DFT results

InAlBi2 (R3m), on the lattice of InAlSb2 / GGA-PBEsol (remark: without LO-TO splitting) / highest phonon wavenumber at q = 0 (without LO–TO splitting) 308 1/cm
NaHClBr (Cm), (100) biaxial strain, ε = +0.75% / r²SCAN (remark: doubtful: two programs disagree under PBEsol; without LO-TO splitting) / highest phonon wavenumber at q = 0 (without LO–TO splitting) 1351 1/cm
cesium hexafluoroaurate (R-3m), (0001) biaxial strain, ε = -1% / PBE0-1/3+SOC (remark: without LO-TO splitting) / highest phonon wavenumber at q = 0 (without LO–TO splitting) 658 1/cm [observed: unstrained CsAuF6 (R-3): highest zone-centre phonon = 640 cm⁻¹ (powder, infrared absorption)]
Cd3Zn2STe4 (Cm) / PET-OMat-S (machine-learned potential) (remark: without LO-TO splitting) / highest phonon wavenumber at q = 0 (without LO–TO splitting) 265 1/cm
YVS4 (P-1), at a pressure of 1 GPa / r2SCAN+D3(BJ) (remark: without LO-TO splitting) / highest phonon wavenumber at q = 0 (without LO–TO splitting) 543 1/cm
cubic silicon nitride, (111) biaxial strain, ε = +3% / r²SCAN (remark: without LO-TO splitting) / highest phonon wavenumber at q = 0 (without LO–TO splitting) 918 1/cm [observed: unstrained Si3N4 (P63/m): highest zone-centre phonon = 1047 cm⁻¹ (Raman)]
Sc4AsSb2Bi (P2/m) / GGA-PBEsol (remark: without LO-TO splitting) / highest phonon wavenumber at q = 0 (without LO–TO splitting) 260 1/cm
GaB2P2Sb (P3m1) / GGA-PBEsol (remark: without LO-TO splitting) / highest phonon wavenumber at q = 0 (without LO–TO splitting) 718 1/cm
Sb2S2Se (R-3m), at 1.5 GPa / DFT-LDA (remark: without LO-TO splitting) / highest phonon wavenumber at q = 0 (without LO–TO splitting) 282 1/cm
Ca3SnS4 (P4/mmm) / PET-OMat-S (machine-learned potential) (remark: without LO-TO splitting) / highest phonon wavenumber at q = 0 (without LO–TO splitting) 264 1/cm
Cu2OF2 (Ibam) / r²SCAN (remark: has imaginary modes; without LO-TO splitting) / highest phonon wavenumber at q = 0 (without LO–TO splitting) 638 1/cm
YCu4Ag (F-43m) / PET-OMat-S (machine-learned potential) (remark: without LO-TO splitting) / highest phonon wavenumber at q = 0 (without LO–TO splitting) 266 1/cm